* LiCaAlF6 (LiCAF): a hybrid's calculation of manganese's light (HSE06 ΔSCF on r2SCAN+U's structure, scaled to measurement) photon energy of Mn(II) emission 2.456 eV
* CaZrTeO6 (P312): a hybrid's calculation of manganese's light (HSE06 ΔSCF on r2SCAN+U's structure, scaled to measurement) photon energy of Mn(II) emission 2.446 eV
* Ca3Ag3Mg4F17 (Pmc21), ion: Mn2+: a hybrid's calculation of manganese's light (HSE06 ΔSCF on r2SCAN+U's structure, scaled to measurement) photon energy of Mn(II) emission 2.44 eV
* CdZnF4 (I41/a): a hybrid's calculation of manganese's light (HSE06 ΔSCF on r2SCAN+U's structure, scaled to measurement) photon energy of Mn(II) emission 2.19 eV